{"compound": "Fe₂AgS₃", "space_group": "P2₁/c", "method": "r2SCAN meta-GGA", "density of states within about 0.4 eV of the Fermi energy [states/eV per atom]": 0.721, "spin polarisation near the Fermi level [%]": -6.19, "maximum local spin moment [μB]": 2.388}
{"compound": "Pd₈Ga₂As", "space_group": "C2/m", "method": "r2SCAN meta-GGA", "average Bader volume of Pd [Å^3]": 16.4, "average Bader volume of Ga [Å^3]": 11.2, "average Bader volume of As [Å^3]": 13.9}
{"compound": "Ba2Co2ClF7", "space_group": "P21/m", "method": "r2SCAN+U", "300 K effective density of valence-band states NV [cm⁻³]": 7.9e+20, "VB1–VB2 splitting in the spin channel of the VBM [eV]": 0.00, "energy separation between the spin-up and spin-down valence-band maxima [eV]": 0.07}
{"compound": "cubic C (110)/hexagonal AlN (112̄0) interface", "method": "r2SCAN+rVV10", "minimum interfacial distance [Å]": 1.46}
{"compound": "AlScN₂", "space_group": "P4̄m2", "method": "DFT (PBEsol)", "softest optical mode frequency at q = 0 (negative if unstable) [cm^-1]": 268.6, "orientation-averaged phonon thermal conductivity at 300 K [W m⁻¹ K⁻¹]": 82.18, "κph(300 K) perpendicular to the c axis [W m⁻¹ K⁻¹]": 94.73, "mean phonon thermal conductivity κph at 300 K, excluding phonon-isotope scattering [W m⁻¹ K⁻¹]": 82.24}
{"compound": "WC-type molybdenum monocarbide", "system": "(0001) biaxial strain, ε = +2%", "method": "TM", "density of states within about 0.2 eV of the Fermi energy [states/eV per atom]": 0.220, "average Fermi velocity [10⁵ m/s]": 5.493, "elastic strain energy [meV per atom]": 19.19, "average of the two in-plane principal stresses (tension taken as positive) [GPa]": 14.58}
{"compound": "Ba2ZnSi2O7", "space_group": "C2/c", "system": "(001) surface, ending in O over Ba and SiO", "method": "r2SCAN meta-GGA", "surface energy σ [J m⁻²]": 1.14}
{"compound": "BaCaPt₂Sn₂", "space_group": "P3̄m1", "method": "r2SCAN meta-GGA", "calculated E_gap [eV]": 0.00}
{"compound": "CrAl₂", "space_group": "I4/mmm", "method": "r2SCAN meta-GGA", "ΔEf [eV per atom]": -0.13}
{"compound": "gadolinium indate", "space_group": "Pnma", "method": "r2SCAN meta-GGA", "magnitude of e²qQ/h at the In site [MHz]": 75.1, "highest-frequency In NQR line [MHz]": 11.9}
{"compound": "Cr15Ta16O84(SeO4)", "space_group": "R3m", "method": "HSE06 hybrid DFT", "calculated E_gap [eV]": 3.18}
{"compound": "K2TlW2Mo2O12", "space_group": "P-4m2", "method": "r2SCAN meta-GGA", "volume per atom [Å3/atom]": 12.6}
{"compound": "perovskite YGaO₃", "method": "DFT-LDA", "remark": "doubtful: it includes the strain energy of another functional's geometry", "ΔEf [eV per atom]": -3.07}
{"compound": "KNaS", "space_group": "Pnma", "system": "Mn on Na's site, in the growth that favours it most", "method": "r2SCAN with HSE06 band edges", "remark": "further charges may be stable", "formation energy E_f of the defect with charge +2 for a Fermi level at the top of the valence band [eV]": -1.86, "formation energy E_f of the defect with charge +1 for a Fermi level at the top of the valence band [eV]": -1.87, "formation energy E_f of the defect with charge 0 for a Fermi level at the top of the valence band [eV]": 1.71}
{"compound": "Y3Pt2Sn4", "space_group": "C2/m", "method": "r2SCAN meta-GGA", "avg. Im ε_inter for λ from 800 to 2500 nm": 36}
{"compound": "Re2Al", "space_group": "I4/mmm", "method": "DFT-LDA", "density of states within about 0.2 eV of the Fermi energy [states/eV per atom]": 0.461}
{"compound": "Na₂In₂B₂P₄O₁₆(OH)₂", "space_group": "P2₁/c", "method": "r2SCAN meta-GGA", "H–O nearest-neighbor distance [Å]": 0.97, "B–O nearest-neighbor distance [Å]": 1.46, "P–O nearest-neighbor distance [Å]": 1.50, "In–O nearest-neighbor distance [Å]": 2.11, "Na–O nearest-neighbor distance [Å]": 2.41}
{"compound": "Fe₂CoPt₃", "space_group": "Cmmm", "method": "r2SCAN meta-GGA", "per-atom electron population of the occupied Fe(3d) states": 6.5, "barycentre of the filled part of the Fe 3d band referenced to the Fermi energy [eV]": -3.36, "per-atom electron population of the occupied Co(3d) states": 7.6, "barycentre of the filled part of the Co 3d band referenced to the Fermi energy [eV]": -2.61, "per-atom electron population of the occupied Pt(5d) states": 9.0, "barycentre of the filled part of the Pt 5d band referenced to the Fermi energy [eV]": -3.78}
{"compound": "Zr2Ni2AlBi", "space_group": "I-42d", "method": "r2SCAN meta-GGA", "average Bader volume of Zr [Å^3]": 15.4, "average Bader volume of Ni [Å^3]": 21.2, "average Bader volume of Al [Å^3]": 12.0, "average Bader volume of Bi [Å^3]": 27.7}
{"compound": "zircon-type hafnium silicate", "system": "complex formed by P substituting for Si and a Hf-site vacancy", "method": "HSE06 hybrid DFT", "remark": "P_Si–v_Hf can rearrange into a lower defect", "E_bind (neutral defects, positive = bound) [eV]": 5.67}
{"compound": "Li5CrO4", "space_group": "P2/m", "method": "r2SCAN+U", "E_hull [meV per atom]": 46, "ρ_calc [g cm⁻³]": 3.09}
{"compound": "Y₂Ir₃Al₅", "space_group": "Cmc2₁", "method": "r2SCAN meta-GGA", "average Bader volume of Y [Å^3]": 14.5, "average Bader volume of Ir [Å^3]": 35.0, "average Bader volume of Al [Å^3]": 8.9}
{"compound": "Mg₅SeS₄", "space_group": "I4/mmm", "method": "r2SCAN with spin–orbit coupling", "r²SCAN bandgap including SOC [eV]": 3.15}
{"compound": "Co₇Al₂₂O₄₀", "space_group": "C2", "method": "HSE06 hybrid DFT", "calculated direct band gap [eV]": 5.04}
{"compound": "ZnHfN₂", "space_group": "P3m1", "system": "temperature: 300, mass of: Hf, mass: 91.2", "method": "Boltzmann equation in r2SCAN, with Hf's mass set to 91.2", "share of κ_lat due to interband phonon tunnelling at 300 K (r2SCAN, Boltzmann equation, mass substitution on one element) [%]": 2.45, "4-phonon to total scattering rate ratio τ_4ph⁻¹/τ_tot⁻¹ for heat-carrying modes with one element's mass rescaled (phonon BTE, r2SCAN, 300 K) [%]": 9.8, "phonon MFP at 50% κL accumulation at 300 K from the r2SCAN BTE with the atomic mass of one element modified [nm]": 24.8, "a-axis lattice thermal conductivity κ_lat at 300 K with mass substitution on one element (r2SCAN, phonon BTE) [W m⁻¹ K⁻¹]": 9.83, "b-axis lattice thermal conductivity at 300 K (BTE, r2SCAN) with the atomic mass of one element changed [W m⁻¹ K⁻¹]": 9.83, "κph ∥ c (300 K, phonon BTE, DFT-r2SCAN, modified mass for one element) [W m⁻¹ K⁻¹]": 7.90}
{"compound": "antimony(III) oxyfluoride", "space_group": "Pna2₁", "method": "GW (G0W0@PBEsol)", "calculated E_gap [eV]": 5.27}
{"compound": "BaBi₂Se₄", "space_group": "Cmcm", "method": "r2SCAN with spin–orbit coupling", "hole-band spin splitting [meV]": 0.00, "valence-band spin-splitting coefficient α [eV Å]": 0.00, "conduction band spin-splitting energy [meV]": 0.00, "coefficient α of the linear-in-k spin splitting in the conduction band [eV Å]": 0.00}
{"compound": "GdAt₃", "space_group": "R3̄", "method": "r2SCAN+rVV10", "largest magnetic moment from the spin density integrated over an atomic sphere [μB]": 7.03}
{"compound": "NiAu₂(CN)₈·8H₂O", "space_group": "P1̄", "method": "r2SCAN+rVV10", "volume per atom [Å3/atom]": 11.7, "experimental value": "volume = 12.43 Å³/atom (293 K, diffraction)"}
{"compound": "Ba₂Sn₀.₂₂₂Zr₀.₇₇₈O₄", "space_group": "I4/mmm", "system": "configurationally random alloy", "method": "r2SCAN meta-GGA", "ΔEf [eV per atom]": -3.21}
{"compound": "Dy3TaO7", "space_group": "C2221", "method": "r2SCAN meta-GGA", "largest component of the Pockels tensor [pm/V]": 0.70, "max. electro-optic FOM (n³r) [pm/V]": 6.00, "maximum electro-optic figure of merit n³r/ε (ε along the field) [pm/V]": 0.27}
{"compound": "C₉H₂₀LiN₃O₂S", "space_group": "P1̄", "method": "r2SCAN+rVV10", "K0 [GPa]": 10}